Compound & Space group & Case & experiment & Method & Remark & Calculated bandgap energy [eV] \\
\hline
Nd$_2$BeTiO$_6$ & R$\bar{3}$ & - & - & HSE & 4f levels left out & 4.74 \\
rock-salt sodium iodide & - & external pressure of 2 GPa & NaI (Fm-3m) at ambient pressure: band gap = 5.9 eV (at an uncertain temperature) & r²SCAN & - & 4.84 \\
face-centered cubic elemental lead & - & - & band gap = 0 eV (a metal, no gap) & GGA-PBEsol & - & 0.00 \\
Mg2HfBr6 & P3m1 & - & - & r2SCAN+rVV10 & - & 1.32 \\
iodargyrite (silver monoiodide) & - & - & band gap = 2.8 eV & GGA-PBE & - & 1.36 \\
C$_2$HN$_3$ & Cmc2$_1$ & - & - & r²SCAN & - & 4.99 \\
hcp cobalt metal & P6$_3$/mmc & +1.2% equibiaxial strain in (0001) & unstrained Co (P63/mmc): band gap = 0 eV (a metal, no gap) & r²SCAN & - & 0.00 \\
CeBe$_2$N$_2$ & I4/mmm & - & - & r²SCAN & - & 0.00 \\
BOF (boron fluoride oxide) & Pca2$_1$ & - & - & r²SCAN & - & 9.88 \\
CsWO$_3$F & Cm & - & - & HSE & - & 3.17 \\
L12 ScAl3 & Pm-3m & (111) surface, 7.1 Å film & - & DFT-LDA & - & 0.00 \\
NaCaLaF6 & P3 & - & - & DD-r2SCANH with spin-orbit coupling & - & 12.75 \\
BaGa$_2$H$_2$ & P$\bar{3}$m1 & - & - & PW91 & - & 0.00 \\
LiBSiO$_4$ & I$\bar{4}$ & external pressure of 10 GPa & - & HSEsol & - & 8.96 \\
Mg2CdZnO4 & Pm & -2% biaxial strain in the (001) plane & - & PBE0@PBE & - & 3.53 \\
ordered AuGa$_{0.5}$Al$_{0.5}$ & P2$_1$/m & - & - & r²SCAN & - & 0.00 \\